First-principles data

formula & symmetry & case & experiment & theory & remark & result \\
\hline
AuO₃Sb & C2/m & at 300 K & - & DFT-r2SCAN & - & κ_L,a 15 W/m·K; κ_lat (b axis) 11 W/m·K; lattice thermal conductivity along the c axis 18 W/m·K \\
CdCe₂O₂Se₂ & P4₂/nmc & at 600 K & - & DFT-r2SCAN & - & κ_L,a 2.7 W/m·K; κ_lat (b axis) 2.7 W/m·K; lattice thermal conductivity along the c axis 0.90 W/m·K \\
Te₄Ti₅ & I4/m & at 600 K & - & DFT-r2SCAN & These force constants put the top of the spectrum at 262 cm⁻¹, where frozen waves give 276, so the fit is doubtful & κ_L 1.4 W/m·K; κ_lat without phonon-isotope scattering 1.5 W/m·K; lattice thermal conductivity of a polycrystal with 100 nm grains 1.2 W/m·K; lattice contribution to the thermal diffusivity 0.82 mm²/s; C_V 1.76 MJ/(m³ K); heat-capacity-weighted relative anharmonic linewidth (% of phonon frequency) 5.0 \\
CsO₂Sm & P6₃/mmc & at 600 K & - & DFT-r2SCAN & - & κ_L,a 3.3 W/m·K; κ_lat (b axis) 3.3 W/m·K; lattice thermal conductivity along the c axis 2.0 W/m·K \\
AsSb₂Se₂ & C2/m & at 600 K & - & r²SCAN+rVV10 & - & κ_L,a 0.40 W/m·K; κ_lat (b axis) 1.7 W/m·K; lattice thermal conductivity along the c axis 0.54 W/m·K \\
BiCa₂O₆Sb & R3 & at 300 K & - & DFT-r2SCAN & - & κ_L,a 3.7 W/m·K; κ_lat (b axis) 3.7 W/m·K; lattice thermal conductivity along the c axis 3.1 W/m·K \\
Ga₂O₇SiSr₂ & P2₁ & at 600 K & - & DFT-r2SCAN & - & κ_L,a 1.3 W/m·K; κ_lat (b axis) 1.6 W/m·K; lattice thermal conductivity along the c axis 1.5 W/m·K \\
AgBiS₈Y₄ & R3m & at 300 K & - & r²SCAN+rVV10 & - & κ_L 1.7 W/m·K; κ_lat without phonon-isotope scattering 1.7 W/m·K; lattice thermal conductivity of a polycrystal with 100 nm grains 1.1 W/m·K; lattice contribution to the thermal diffusivity 1.2 mm²/s; C_V 1.48 MJ/(m³ K); heat-capacity-weighted relative anharmonic linewidth (% of phonon frequency) 2.5 \\
ClEu₂H₃ & P-3m1 & at 300 K & - & DFT-r2SCAN & - & κ_L 2.9 W/m·K; κ_lat without phonon-isotope scattering 2.9 W/m·K; lattice thermal conductivity of a polycrystal with 100 nm grains 2.3 W/m·K; lattice contribution to the thermal diffusivity 1.7 mm²/s; C_V 1.69 MJ/(m³ K); heat-capacity-weighted relative anharmonic linewidth (% of phonon frequency) 4.0 \\
AlGeRe & I4mm & at 300 K & - & DFT-r2SCAN & - & κ_L,a 22 W/m·K; κ_lat (b axis) 22 W/m·K; lattice thermal conductivity along the c axis 18 W/m·K \\
O₄PtS & P4₂/m & at 600 K & - & DFT-r2SCAN & - & κ_L,a 7.9 W/m·K; κ_lat (b axis) 7.9 W/m·K; lattice thermal conductivity along the c axis 11 W/m·K \\
Zr2Pd2GaSb & I-42d & at 300 K & - & DFT-r2SCAN & - & κ_L,a 12 W/m·K; κ_lat (b axis) 12 W/m·K; lattice thermal conductivity along the c axis 11 W/m·K \\
K₂Co(H₂P₂O₇)₂·2H₂O & P-1 & at 300 K & - & r²SCAN+U & - & κ_L,a 1.4 W/m·K; κ_lat (b axis) 1.1 W/m·K; lattice thermal conductivity along the c axis 1.3 W/m·K \\
BaLa₂O₅Zn & I4/mcm & at 300 K & - & DFT-r2SCAN & - & κ_L 2.5 W/m·K; κ_lat without phonon-isotope scattering 2.5 W/m·K; lattice thermal conductivity of a polycrystal with 100 nm grains 2.1 W/m·K; lattice contribution to the thermal diffusivity 1.1 mm²/s; C_V 2.35 MJ/(m³ K); heat-capacity-weighted relative anharmonic linewidth (% of phonon frequency) 3.6 \\
Na₂O₆Si₂Zn & Fdd2 & at 600 K & - & DFT-r2SCAN & - & κ_L 1.7 W/m·K; κ_lat without phonon-isotope scattering 1.7 W/m·K; lattice thermal conductivity of a polycrystal with 100 nm grains 1.5 W/m·K; lattice contribution to the thermal diffusivity 0.59 mm²/s; C_V 2.88 MJ/(m³ K); heat-capacity-weighted relative anharmonic linewidth (% of phonon frequency) 7.3 \\
Fe2TiSi & Fm-3m & at 600 K & - & DFT-r2SCAN & - & κ_L 39 W/m·K; κ_lat without phonon-isotope scattering 43 W/m·K; lattice thermal conductivity of a polycrystal with 100 nm grains 29 W/m·K; lattice contribution to the thermal diffusivity 11 mm²/s; C_V 3.53 MJ/(m³ K); heat-capacity-weighted relative anharmonic linewidth (% of phonon frequency) 0.34 \\
GaS₃Sc & Pnma & at 300 K & - & DFT-r2SCAN & - & κ_L,a 5.3 W/m·K; κ_lat (b axis) 17 W/m·K; lattice thermal conductivity along the c axis 6.2 W/m·K \\
InO₃Pr perovskite & - & at 300 K & - & DFT-r2SCAN & - & κ_L,a 4.0 W/m·K; κ_lat (b axis) 3.6 W/m·K; lattice thermal conductivity along the c axis 4.0 W/m·K \\
Ba₃MgSi₂ & Ibam & at 300 K & - & DFT-r2SCAN & - & κ_L,a 1.3 W/m·K; κ_lat (b axis) 1.4 W/m·K; lattice thermal conductivity along the c axis 1.7 W/m·K \\
In₂S₄Sr & Cccm & at 300 K & - & r²SCAN+rVV10 & - & κ_L,a 4.0 W/m·K; κ_lat (b axis) 2.0 W/m·K; lattice thermal conductivity along the c axis 2.3 W/m·K \\
xenotime-type LuO₄P & - & at 300 K & thermal conductivity 11.97 W/(m K) (polycrystal, 98% dense, 293 K, from thermal diffusivity and specific heat) & DFT-r2SCAN & - & κ_L 16 W/m·K; κ_lat without phonon-isotope scattering 16 W/m·K; lattice thermal conductivity of a polycrystal with 100 nm grains 8.4 W/m·K; lattice contribution to the thermal diffusivity 6.5 mm²/s; C_V 2.39 MJ/(m³ K); heat-capacity-weighted relative anharmonic linewidth (% of phonon frequency) 1.1 \\
F₁₅ScZr₃ & R-3c & at 300 K & - & DFT-r2SCAN & - & κ_L 3.2 W/m·K; κ_lat without phonon-isotope scattering 3.2 W/m·K; lattice thermal conductivity of a polycrystal with 100 nm grains 2.9 W/m·K; lattice contribution to the thermal diffusivity 1.2 mm²/s; C_V 2.79 MJ/(m³ K); heat-capacity-weighted relative anharmonic linewidth (% of phonon frequency) 3.1 \\
α-O₅PTa & - & at 600 K & - & DFT-r2SCAN & - & κ_L 5.5 W/m·K; κ_lat without phonon-isotope scattering 5.5 W/m·K; lattice thermal conductivity of a polycrystal with 100 nm grains 4.4 W/m·K; lattice contribution to the thermal diffusivity 1.8 mm²/s; C_V 3.02 MJ/(m³ K); heat-capacity-weighted relative anharmonic linewidth (% of phonon frequency) 3.1 \\
Cu₂O₇Sr₄ & P2₁/c & at 600 K & - & DFT-r2SCAN & - & κ_L 2.1 W/m·K; κ_lat without phonon-isotope scattering 2.1 W/m·K; lattice thermal conductivity of a polycrystal with 100 nm grains 1.8 W/m·K; lattice contribution to the thermal diffusivity 0.74 mm²/s; C_V 2.85 MJ/(m³ K); heat-capacity-weighted relative anharmonic linewidth (% of phonon frequency) 6.5 \\
orthoferrite SmFeO3 & Pnma & at 300 K & - & r²SCAN+U & - & κ_L 6.2 W/m·K; κ_lat without phonon-isotope scattering 6.3 W/m·K; lattice thermal conductivity of a polycrystal with 100 nm grains 3.9 W/m·K; lattice contribution to the thermal diffusivity 2.2 mm²/s; C_V 2.84 MJ/(m³ K); heat-capacity-weighted relative anharmonic linewidth (% of phonon frequency) 2.4 \\
Cu₂MgO₄ & I4₁/amd & at 300 K & - & DFT-r2SCAN & - & κ_L 26 W/m·K; κ_lat without phonon-isotope scattering 27 W/m·K; lattice thermal conductivity of a polycrystal with 100 nm grains 17 W/m·K; lattice contribution to the thermal diffusivity 9.7 mm²/s; C_V 2.70 MJ/(m³ K); heat-capacity-weighted relative anharmonic linewidth (% of phonon frequency) 0.98 \\
CaN₄WZn₂ & Pmn2₁ & at 300 K & - & DFT-r2SCAN & - & κ_L 10 W/m·K; κ_lat without phonon-isotope scattering 10 W/m·K; lattice thermal conductivity of a polycrystal with 100 nm grains 5.4 W/m·K; lattice contribution to the thermal diffusivity 4.4 mm²/s; C_V 2.35 MJ/(m³ K); heat-capacity-weighted relative anharmonic linewidth (% of phonon frequency) 1.7 \\
Al₂P₄Sr₃ & Pnnm & at 600 K & - & r²SCAN+rVV10 & - & κ_L,a 1.6 W/m·K; κ_lat (b axis) 1.6 W/m·K; lattice thermal conductivity along the c axis 3.5 W/m·K \\
Cd₄MgTe₅ & R3m & at 300 K & - & r²SCAN+rVV10 & - & κ_L,a 4.4 W/m·K; κ_lat (b axis) 4.4 W/m·K; lattice thermal conductivity along the c axis 3.6 W/m·K \\
O₇P₂V & C2/c & at 600 K & - & r²SCAN+U & - & κ_L 3.9 W/m·K; κ_lat without phonon-isotope scattering 3.9 W/m·K; lattice thermal conductivity of a polycrystal with 100 nm grains 3.2 W/m·K; lattice contribution to the thermal diffusivity 1.4 mm²/s; C_V 2.89 MJ/(m³ K); heat-capacity-weighted relative anharmonic linewidth (% of phonon frequency) 2.7 \\
Ga4V2O9 & P-3c1 & at 300 K & - & r²SCAN+U & - & κ_L 5.8 W/m·K; κ_lat without phonon-isotope scattering 5.8 W/m·K; lattice thermal conductivity of a polycrystal with 100 nm grains 4.4 W/m·K; lattice contribution to the thermal diffusivity 1.8 mm²/s; C_V 3.16 MJ/(m³ K); heat-capacity-weighted relative anharmonic linewidth (% of phonon frequency) 2.9 \\
ZnCrN2 & Pna21 & at 600 K & - & DFT-r2SCAN & - & κ_L,a 13 W/m·K; κ_lat (b axis) 14 W/m·K; lattice thermal conductivity along the c axis 13 W/m·K \\